Task: estimate the r²SCAN+U result for MnO8Sn2Ta [Cmmm].
Answer: total magnetic moment per atom 0.00 Bohr magnetons per atom

Q: What does r2SCAN give for F30SSr7Y6 [R-3]?
A: The bulk-to-shear modulus ratio is 2.00, the longitudinal elastic wave velocity (vl) is 5.65 km s⁻¹, the transverse elastic wave velocity vt is 3.10 km s⁻¹, the mean sound speed is 3.45 km s⁻¹, the Debye temperature is 432 K and the lower limit of lattice thermal conductivity is 1.2 W/m·K.

Task: estimate the PET-MAD-S 1.6+D3(BJ) (machine-learned potential) result for Ag2AlGaTe4 [I-4].
Answer: formation energy -0.37 eV per atom

Task: estimate the r²SCAN+rVV10 result for AmBr3Tl [Cmcm].
Answer: effective valence band density of states (300 K) 6.9e+20 cm⁻³ and spacing between the uppermost valence band and the next one of like spin 0.00 eV

Task: estimate the r²SCAN+rVV10 result for Cl5Cs2ISn2 [Amm2].
Answer: electric field gradient (EFG) Vzz at tin nuclei -5.09 ×10²¹ V/m², η of the EFG at Sn 0.52, electric field gradient (EFG) Vzz at iodine nuclei 30.8 ×10²¹ V/m², η of the EFG at I 0.09, abs(CQ) for I 512 MHz and highest nuclear quadrupole resonance frequency of iodine 153 MHz

Task: estimate the r2SCAN result for O4Rb2W [C2/m].
Answer: electron m* (∥ b) 0.50 mₑ, electron eff. mass (4° off the (100) normal) 0.55 mₑ and electron effective mass along a direction 4° from [001] 0.65 mₑ

Q: What does r²SCAN with HSE06 band edges give for Tm on Li's site in Li4SeO5 [C2/c] (site 8f at 0.11 0.17 0.44, in the growth that favours it most) (remark: further charges may be stable)?
A: The defect formation enthalpy with the Fermi energy at midgap is 3.60 eV.

Q: What does r²SCAN+rVV10 give for AtLuO [P4/nmm]?
A: The in-plane (ab) electron effective mass is 1.3 mₑ and the me*[001] is 2.8 mₑ.

Task: estimate the HSE06 result for C on Si's site next to Ga on Si's site in 4H-SiC [P63mc].
Answer: total magnetisation (charge state 0) 1 μB and total magnetisation (charge state -1) 0 μB

Task: estimate the r2SCAN result for rhombohedral Cr2Se3 [R-3].
Answer: Cr root mean square displacement (1D RMSD) at 0 K 0.042 Å and Se root mean square displacement (1D RMSD) at 0 K 0.040 Å

Task: estimate the PBEsol result for the (001) surface of La4Al3O10 [I4/mmm].
Answer: γ_surf 0.99 J/m²

In experiments on AgTi (P4/nmm), the formation enthalpy is -3.199 kJ/mol (powder, direct synthesis calorimetry).
Task: estimate the r2SCAN result for AgTi [Fd-3m].
Answer: formation energy 0.23 eV per atom